Computed values

We ran r2SCAN on Sc5MgAu4 in P4/mmm and found that its formation energy is -0.69 eV/atom.
We ran PBE+D3 on ScSI in Pmmn and found that its formation energy is -1.68 eV/atom.
We ran PBEsol on TaMo3Tc4 in Im-3m and found that its formation energy is -0.04 eV/atom.
We ran r2SCAN on La6AgAl5 in Cmmm and found that its formation energy is -0.35 eV/atom.
We ran r2SCAN on FeRh6B3 in Cm and found that its formation energy is -0.29 eV/atom.
We ran r²SCAN+rVV10 on disodium diselenide (Na2Se2) in P-62m and found that its formation energy is -0.97 eV/atom. Experiment gives it a formation enthalpy of -194.2 kJ/mol for NaSe.
We ran rVV10 on Re2Al in I4/mmm and found that its formation energy is -0.23 eV/atom.
When NaVO2 in R-3m is calculated with r²SCAN+U, the formation energy is -2.35 eV/atom.
When RbUCl5 in C2/c is calculated with r²SCAN+U, the formation energy is -2.16 eV/atom.
We ran r2SCAN on Sc5Mg2RhPt2 in P4/mbm and found that its formation energy is -0.78 eV/atom.
We ran MACE-MPA-0 (machine-learned potential) on CaBiO2I in I4mm and found that its formation energy is -1.98 eV/atom.
When Ba2AlS4 in P21/m is calculated with r²SCAN+rVV10, the formation energy is -1.88 eV/atom.
When indium orthoniobate (InNbO4) in P2/c is calculated with PBEsol, the formation energy is -2.33 eV/atom.
When MgPd14Zn in P4/mmm is calculated with r2SCAN, the formation energy is -0.21 eV/atom.
When C13H13ClN2O in P-1 is calculated with r²SCAN+rVV10, the formation energy is -0.17 eV/atom.
We ran r2SCAN on Lu2AsTe in R3m and found that its formation energy is -1.54 eV/atom.
When Sr3In7Ga2 in Cmmm is calculated with r2SCAN, the formation energy is -0.42 eV/atom.
We ran B3LYP on 1T-NiTe2 in P-3m1 and found that its formation energy is -0.17 eV/atom. In experiments on it, the formation enthalpy is -21 kcal/mol (298 K).
We ran r2SCAN on a random alloy of Hf0.875Sn0.125O2 in P21/c and found that its formation energy is -3.54 eV/atom.
We ran r²SCAN+U on CeTiO3Cl in C2/m and found that its formation energy is -3.40 eV/atom.
We ran r²SCAN+rVV10 on Pb(SH)Br in C2/m and found that its formation energy is -0.62 eV/atom.
We ran BEEF-vdW on Zr5Pb3 in P63/mcm and found that its formation energy is -0.18 eV/atom. When it is measured, the formation enthalpy is -404 kJ/mol (by direct synthesis calorimetry).
When Sr2SeO5 in Pnma (no spin) is calculated with r2SCAN, the formation energy is -2.06 eV/atom.
When Y3Cu2Zn4 in C2/m is calculated with r²SCAN+SOC (remark: doubtful: it includes the strain energy of another functional's geometry), the formation energy is -0.37 eV/atom.
When Ca4Pb3Sn in P4/mmm is calculated with PBEsol, the formation energy is -0.60 eV/atom.
When Rb2Mn(HPO4)(H2PO4)F2 in P21 is calculated with r²SCAN+U, the formation energy is -2.26 eV/atom.
We ran r2SCAN on Sr2ScO3F in P4/nmm and found that its formation energy is -3.56 eV/atom.
When MoGa2Si in P1 is calculated with r2SCAN, the formation energy is -0.13 eV/atom.
We ran r²SCAN+SOC on Ta5Zn in P-62m and found that its formation energy is 0.23 eV/atom.
We ran r2SCAN on Zr2V2Rh in I4/mmm and found that its formation energy is -0.33 eV/atom.
We ran RPA@r²SCAN on MnNiSe2 in P-4m2 and found that its formation energy is -0.33 eV/atom.
When filled skutterudite CeRu4P12 is calculated with vdW-DF-cx, the formation energy is -0.74 eV/atom.